columbium by r²SCAN → average volume per atom 18.0 Å³/atom [measured: volume 17.98 Å³/atom (diffraction)]
Ag2Zn2Mo3O12 [P1] by r2SCAN with spin–orbit coupling → VB spin splitting 0.00 meV, CB spin splitting 0.00 meV
ordered Mg0.25Zn0.75S0.25Te0.75 [R3m] by r²SCAN (remark: without LO-TO splitting) → highest Γ-point phonon frequency 327 1/cm
Sc in place of Ti at the interface of TiSi(101) on Si(001), 1.69×10¹⁴ per cm² by HSE (remark: an idealized interface; the same calculation in r2SCAN failed its lab check) → Schottky barrier height for electrons, φBn 0.59 eV, Schottky barrier height to p-type material, φBp 0.57 eV
CaMn(SeO4)2 [I-4m2], at 300 K by r2SCAN+U → a-axis κph within one 100 nm crystallite 1.4 W m-1 K-1, b-axis lattice thermal conductivity of a single 100 nm grain 1.4 W m-1 K-1, lattice thermal conductivity along the c axis within a single 100 nm grain 1.8 W m-1 K-1
CaCu4S3 [Cmcm] by r2SCAN shifted to the HSE06 gap → theoretical absorption onset energy minus bandgap 0.42 eV, direct optical absorption onset E_onset at 10 μm⁻¹ 2.65 eV, α_direct at λ = 589 nm 6.3 per μm, theoretical maximum power conversion efficiency of a 0.5 μm thick solar cell from direct absorption 21.1 %
nepheline (K0.25Na0.75AlSiO4) by r²SCAN → convex hull distance ΔE_hull 0.0 meV per atom, E_coh 5.94 eV atom⁻¹, density ρ 2.69 g/cm3 [measured: density 2.623 g/cm³ (nepheline, X-ray density)]
KMnAlF6 [Pnma] by r2SCAN+U → K 3p PDOS per atom integrated over occupied states 6.0, occupied K 3p band center relative to the valence band maximum -12.24 eV, Mn 3d PDOS per atom integrated over occupied states 5.1, occupied Mn 3d band center relative to the valence band maximum -1.78 eV, Al 3p PDOS per atom integrated over occupied states 0.5, occupied Al 3p band center relative to the valence band maximum -6.12 eV
KF·2H2O [Pmc21], strontium-for-potassium substitution by r2SCAN+rVV10 with HSE06 band edges → E(+1/-1) - E_VBM 5.86 eV, E_CBM - E(+1/-1) 1.42 eV
PtTe2/WTeSe vdW heterojunction by r2SCAN+rVV10 with HSE06 band edges (remark: this method failed a lab check: barrier for holes) → valence band offset ΔEv (positive if lower in PtTe2) -0.799 eV
2H-WS2 [P63/mmc], interstitial H next to interstitial H by HSE → complex binding energy ((H_i-H_i)[0] formed from H_i[0] + H_i[0], > 0 is attractive) 2.81 eV
Er6MnBi2 [P-62m] by r2SCAN+rVV10 → absolute value of the nuclear quadrupole coupling constant of bismuth 12.8 MHz, frequency of the uppermost Bi NQR line 2.13 MHz
RbYO2 [R-3m], nitrogen-for-oxygen substitution, at the chemical potential limit most favorable to the defect by r2SCAN with HSE06 band edges → midgap formation energy 2.19 eV
BaAu5Si2 [Immm] by r²SCAN → enthalpy of formation -0.37 eV atom⁻¹
Sr2ScGaS5 [Cmc21], zirconium-for-scandium substitution by r2SCAN with HSE06 band edges (remark: further charges may be stable) → full width at half maximum of the emission band at 300 K for hole capture at charge 0 0.35 eV
Er5Au2Sb [I4/mcm], (110) slab, terminated by 2 Er over Au by r²SCAN → workfunction 3.14 eV
Sr4SbAsO [I4mm] by HSE → theoretical Eg 1.74 eV
KHoS2 [R-3m] by GW (G0W0 from r2SCAN) (remark: 4f levels left out) → theoretical minimum direct band gap 4.87 eV, Z factor at the valence band edge 0.78, QP weight at the CBM 0.81
Lu4Zr3O12 [P1] by r²SCAN → mass-specific isochoric heat capacity at 298 K 0.318 J g⁻¹ K⁻¹
AsP [C2/m], freestanding sheet, 2 ML by mBEEF → theoretical Eg 1.41 eV [measured: bulk AsP (alloy, Cmce): band gap 0.23 eV (FTIR absorption)]
CoNi3Cu2, (0001)-oriented film, ~12 Å thick, outermost Ni replaced by Ru by GGA-PBEsol → workfunction 5.58 eV
MnPtIrO6 [P-31c] by r2SCAN+U → volume scaling exponent of the magnetic moment 1.11, modulus of hydrostatic compression 97.9 GPa
Tl2HgAuCl6 [C2/m] by r2SCAN+rVV10 → electron effective mass m* 5.30 m_0
3C-carborundum [F-43m], p-type transport by r2SCAN with spin–orbit coupling → thermopower at 600 K for a doping level of 1e+18 cm⁻³ 716 μV/K, thermopower at 600 K for a doping level of 1e+19 cm⁻³ 518 μV/K, thermopower at 600 K for a doping level of 1e+20 cm⁻³ 321 μV/K, thermopower at 600 K for a doping level of 1e+21 cm⁻³ 137 μV/K
Fe2SnCl6 [C2/m] by r2SCAN+U → m*_DOS (electrons) 8.4 m_0, 300 K effective density of conduction-band states NC 6.1e+20 cm⁻³, E(next same-spin CB) − E(lowest CB) 0.15 eV, effective mass of holes 1.8 m_0, m*_DOS,h 3.0 m_0, valence band effective density of states Nv at 300 K 1.3e+20 cm⁻³
NbRh5In4 [P4/mmm] by r²SCAN → imaginary part of the dielectric constant due to interband transitions at 0.5 eV 65, imaginary part of the dielectric constant due to interband transitions at 0.75 eV 41, imaginary part of the dielectric constant due to interband transitions at 1 eV 24, imaginary part of the dielectric constant due to interband transitions at 1.25 eV 22, imaginary part of the dielectric constant due to interband transitions at 1.5 eV 20, imaginary part of the dielectric constant due to interband transitions at 2 eV 17
alpha-Bi2O2(SeO3), oxygen self-interstitial by DD-RSH-CAM (remark: further charges may be stable) → E(0/-2) - E_VBM 3.35 eV, E_CBM - E(0/-2) 1.53 eV
LiFeSiO4 [Pc] by GGA-PBEsol → largest on-site spin moment 3.712 μB
La3MgAlTe7 [P63] by r2SCAN+rVV10 shifted to the HSE06 gap → refractive index in the long-wavelength limit 2.97, ε∞ 8.84, index of refraction n for 589 nm light 3.44, double refraction at long wavelengths 0.008, 589 nm birefringence 0.011, direct optical absorption onset E_onset at 1 μm⁻¹ 2.39 eV
BiVSbO6 [C2/c] by r2SCAN+U → bandgap pressure coefficient αP -16.1 meV/GPa, theoretical volumetric deformation potential of the energy gap 2.26 eV, theoretical volume deformation potential of the minimum direct band gap 3.03 eV, volume scaling exponent of the magnetic moment 0.32, modulus of hydrostatic compression 141 GPa
Sr2Ga3Ge4 [Cmce] by r²SCAN → reflectivity for light of wavelength 450 nm 61 %, reflectivity for light of wavelength 550 nm 64 %, reflectivity for light of wavelength 633 nm 67 %, reflectivity for light of wavelength 650 nm 67 %
Y3SbSe2 [Immm] by r²SCAN → magnetization M 0.00 μB per atom